Simulation summary

crystal, symmetry, system, method, remark, result, experimental value
Ba8V7O22, C2/m, at 600 kelvin, r²SCAN+U, -, median heat-carrier MFP 4.3 nm; median velocity of the phonons responsible for heat conduction 2.2 km/s; κ-weighted median phonon relaxation time 1.9 ps, -
MgZnSe2, P-4m2, -, r²SCAN+rVV10, -, "Pugh's ductility index (B/G) 2.69; v_l 4.54 km/s; speed of sound (transverse waves) 2.26 km/s; mean acoustic wave velocity 2.54 km/s; characteristic Debye temperature Θ 261 K; κ_ph,min 0.60 W m⁻¹ K⁻¹", -
V3Mo3B4, Amm2, -, r2SCAN meta-GGA, -, modulus of elasticity in shear 212 GPa; modulus of elasticity in tension 514 GPa; Poisson's ratio 0.21; ρ 7.62 g/cm^3; incompressibility K 298 GPa; elastic anisotropy index Aᵁ 0.03, -
Ag2Sc2TiS6, P-31m, conduction electrons, HSE06 + SOC, -, Seebeck coefficient at 600 K and a carrier concentration of 1e+18 cm⁻³ -670 μV/K; Seebeck coefficient at 600 K and a carrier concentration of 1e+19 cm⁻³ -472 μV/K; Seebeck coefficient at 600 K and a carrier concentration of 1e+20 cm⁻³ -278 μV/K; Seebeck coefficient at 600 K and a carrier concentration of 1e+21 cm⁻³ -112 μV/K, -
Nb3Ge(100) on a GeAsSe(001) substrate, -, -, r²SCAN+rVV10, this method failed a lab check: work of separation, work of separation per unit area 2.77 J m-2, -
Ga(HF2)F2, Cc, -, r²SCAN+rVV10, -, ρ 4.11 g/cm^3; formation energy with respect to competing phases 44 meV per atom; E_coh per atom 3.96 eV per atom, -
BaSbF7, P21/c, -, r²SCAN shifted to the HSE06 gap, -, n(0) 1.49; high-frequency dielectric constant ε_∞ 2.21; RI at 589 nm 1.50; Δn(λ → ∞) 0.017; birefringence at a wavelength of 589 nm 0.018; Abbe's number 80, -
Au2GaSn, Pmmn, -, r2SCAN meta-GGA, -, unscreened intraband plasma energy 6.58 eV; unscreened plasma energy (minimum over polarisation directions) 5.99 eV; lowest plasmon excitation energy 12.15 eV; Q_LSP (−ε′/ε″) at 633 nm 0.91; solar absorptance at zero transmittance 23 %; luminous transmittance of a 10 nm thick film 17 %, -
RbKAs2F8, C2, -, DFT (PBEsol), -, "arithmetic mean of the Voigt and Reuss shear moduli 5.70 GPa; Hill-averaged Young's modulus 15.26 GPa; frequency of the highest optical mode at Γ in the computed cell 626.5 cm-1; energy relative to the composition-weighted average of KAsF4 and RbAsF4 in their C2 forms 0.220 meV per atom; ν_H 0.339; speed of sound (longitudinal, polycrystalline) 2.680 km/s", -
stannite Cu2CdGeS4, -, -, PET-OMAD-S (machine-learned potential), -, atomic volume 19.3 Å^3/atom, Cu2CdGeS4 (Pmn21): volume 19.85 Å³/atom (diffraction)
NiGe4, P3121, -, SevenNet-0 (machine-learned potential), -, "single-crystal elastic constant C44 19.30 GPa; ν_H 0.398; speed of sound (longitudinal, polycrystalline) 3.833 km/s; v_t (polycrystal) 1.576 km/s; Debye temperature from elastic constants 205.4 K", -
Ca3O2, P21/m, -, r2SCAN meta-GGA, -, net magnetization 0.00 Bohr magnetons per atom, -